Calculations on rhombohedral Ca₃Ag₇Al₂ (space group R3̄m) with r²SCAN yield a mean Bader basin volume V_Bader of Ca of 15.2 Å³, a mean Bader basin volume V_Bader of Ag of 25.1 Å³ and a mean Bader basin volume V_Bader of Al of 13.9 Å³.
With r²SCAN, we obtain for orthorhombic MgGaAl₁₄ (space group Amm2) a mean Bader basin volume V_Bader of Mg of 5.7 Å³, a mean Bader basin volume V_Bader of Ga of 21.7 Å³ and a mean Bader basin volume V_Bader of Al of 16.7 Å³.
Calculations on CaSi2B2O8 (space group Pnma) with r²SCAN yield a slope of ω(P) for the highest-energy phonon of 5.7 cm-1/GPa, a mode Grüneisen parameter of the highest-frequency phonon of 0.53, a minimum phonon Gruneisen parameter with a low-frequency cutoff of 50 cm-1 of -1.5 and a bulk modulus (K) of 109 GPa. Measurements on CaSi2B2O8 (Pnma) find a bulk modulus of 113.6 GPa (danburite, single crystal, 298 K, pressure derivative fixed at 4, single-crystal X-ray diffraction).
Calculations on triclinic C₁₆H₁₄N₂O₃ (space group P1̄) with HSE yield a calculated minimum direct band gap of 3.64 eV and a calculated band gap including spin-orbit coupling of 3.64 eV.
Calculations on Cs2TiSeS2 (space group Cmcm) with r²SCAN yield a r²SCAN bandgap excluding SOC of 1.52 eV.
Calculations on tetragonal Sc₂RhIn (space group P4/mmm) with r²SCAN yield an E_form of -0.79 eV/atom.
Calculations on Ti4W4Co4NiPt3 (space group Immm) with GGA-PBEsol yield an E_form of -0.28 eV/atom.
Calculations on KCdCl3 (space group Pnma) (at 300 K) with r2SCAN+rVV10 yield a Λ_median of heat-carrying phonons of 7.7 nm, a median phonon group velocity (heat-carrying modes) of 1.6 km s⁻¹ and a median relaxation time τ of the heat carriers of 4.5 ps.
Calculations on triclinic CH₇Ga₃O (space group P1̄) ((010) plane strained biaxially by -3.6%) with r2SCAN+D3(BJ) yield a directionally averaged hole effective mass (harmonic mean) of 1.017 m_e.
With CHGNet 0.3.0 (machine-learned potential), we obtain for cubic Y₂ZnIn (space group Fm3̄m) ((110) plane strained biaxially by +0.5%) an atomic volume of 25.2 Å³/atom.
Calculations on tetragonal Al₂SbAs (space group I4̄2d) with DD-RSH-CAM with spin-orbit coupling yield a calculated DD-RSH-CAM Eg(min. direct) − Eg(fundamental) of 0.00 eV.
With r2SCAN+rVV10, we obtain for monoclinic CuS₂O₅ (space group C2/c) an energy offset ΔE to the next same-spin valence band of 0.00 eV.
Calculations on orthorhombic YMgInS₄ (space group Imma) with r2SCAN + SOC (remark: The undoped crystal's own electrons and holes change the coefficient by 10 μV/K or more up to 10¹⁸ per cm³ at 900 K, and the second set's often at heavier doping and lower temperature too. Those values hang on the gap, and on giving electrons and holes the same relaxation time. r2SCAN usually makes a gap too narrow. HSE06 gives these bands a gap of 1.69 eV) yield an undoped electrical conductivity over relaxation time at 600 K of 5.8e-05 ×10¹⁸ per Ω m s and an undoped electrical conductivity over relaxation time at 900 K of 0.0051 ×10¹⁸ per Ω m s.
Calculations on cubic Yb₄Os₇Ge₆ (space group Im3̄m) with r²SCAN yield an EFG tensor eigenvalue Vzz for Ge of -0.78 ×10²¹ V/m², an absolute value of the nuclear quadrupole coupling constant of germanium of 3.71 MHz and a highest zero-field quadrupole resonance frequency of the Ge nuclei of 0.617 MHz.
With r²SCAN, we obtain for hexagonal MgMn₃Ru₃P₄ (space group P6̄m2) a bulk resistivity times mean free path along the axis where the product is largest of 32.0 ×10⁻¹⁶ Ω m².
With r²SCAN, we obtain for the monoclinic Sr₃Ta₂O₈(001) surface (space group C2/c) (terminated by a half layer of Sr over O, from the bulk band edges) an E_vac − E_CBM of 1.02 eV.
With r²SCAN, we obtain for orthorhombic LaAsS (space group Pnma) an absolute value of the nuclear quadrupole coupling constant of arsenic of 242 MHz, a highest zero-field quadrupole resonance frequency of the As nuclei of 123 MHz, an EFG tensor eigenvalue Vzz for S of -1.74 ×10²¹ V/m², a (Vxx − Vyy)/Vzz at the S site of 0.41, an absolute value of the nuclear quadrupole coupling constant of sulfur of 2.91 MHz and a highest zero-field quadrupole resonance frequency of the S nuclei of 1.50 MHz.
Calculations on ScV2B6 (space group P6/mmm) (P6/mmm order with 42% unlike pairs) with PET-OMat-S (machine-learned potential) yield an atomic volume of 8.5 Å³/atom.
Calculations on monoclinic Sr₂TeBrCl (space group C2/m) with r2SCAN+rVV10 yield an atomic volume of 38.0 Å³/atom.
With r²SCAN, we obtain for LaPd2Al3 (space group Cmcm) an average Bader charge of La of 1.37 e, an average Bader charge of Pd of -2.34 e and an average Bader charge of Al of 1.10 e.
Calculations on Zr3Fe8Al (space group R3m) with r2SCAN + SOC yield a spin magnetization of 1.01 T.
With HSE, we obtain for a defect pair of a Ge dopant on a Ga site and interstitial O in monoclinic gallium oxide a transition level ε(1+/2+) measured from the VBM of 0.85 eV, a transition level ε(1+/2+) measured down from the CBM of 3.33 eV, a transition level ε(1−/1+) measured from the VBM of 2.68 eV and a transition level ε(1−/1+) measured down from the CBM of 1.50 eV.
With HSE06+D3(BJ), we obtain for trigonal TiNbSnS₆ (space group P3̄1c) (at the lattice parameters of HfNbSnS₆) a calculated bandgap of 0.00 eV.
With r²SCAN, we obtain for PtAs2 (space group Pnnm) an E_form of -0.56 eV/atom. Measurements on PtAs2 (Pa-3) find a formation enthalpy of -176 kJ/mol (at 298 K, from decomposition pressures by torsion effusion).
With r2SCAN+rVV10, we obtain for Y6GeAs2Te3 (space group C2/m) an average Bader charge of Y of 1.74 e, an average Bader charge of Ge of -2.17 e, an average Bader charge of As of -1.97 e and an average Bader charge of Te of -1.43 e.
With PET-OMAD-S (machine-learned potential), we obtain for rhombohedral ZnHg₃S₃Se (space group R3m) an E_form of -0.31 eV/atom.
Calculations on monoclinic La₃RhIn (space group C2/m) with r²SCAN yield a net spin moment of 0.00 Bohr magnetons per atom.
With r²SCAN, we obtain for C40 TaSi2 (space group P6422) a mean imaginary dielectric constant ε₂ due to interband transitions at wavelengths of 800 to 2500 nm of 15.
Calculations on monoclinic SrTaH₇ (space group P2₁/m) (at 12 GPa) with HSE yield a cell length a of 3.586 Å, a b-axis lattice constant of 6.404 Å, a unit-cell parameter c of 6.526 Å, a ρ_calc of 6.130 g cm⁻³, a mean nearest-neighbour (NN) spacing of 1.829 Å and a minimum first-shell distance around Ta of 1.734 Å.
Calculations on Ag8Ru8O27 (space group P1) with r²SCAN yield a ρ_calc of 6.92 g cm⁻³, an energy relative to competing phases of 16 meV atom⁻¹, a crystal binding energy relative to isolated atoms of 4.22 eV/atom and a density of states at the Fermi energy of 0.22 per eV per atom.
With r2SCAN shifted to the HSE06 gap, we obtain for rhombohedral CaLaNS (space group R3m) an optical absorption edge at 1 μm⁻¹ (direct transitions only) of 2.97 eV, a calculated onset–gap separation (E_onset − E_gap) of 0.08 eV, an optical absorption edge at 10 μm⁻¹ (direct transitions only) of 3.44 eV, an α_direct at λ = 589 nm of 0.00 per μm and a η_max of an ideal 0.5 μm thick solar cell (direct transitions only) of 4.7 %.
Calculations on Al2SiO5 (space group Cmcm) (on the lattice of Al2TiO5) with HISS yield a calculated bandgap of 7.83 eV. In the lab, unstrained Al2SiO5 (Pnma) shows a band gap of 9.1 eV (single crystal, XPS valence edge plus core-level electron energy loss onset).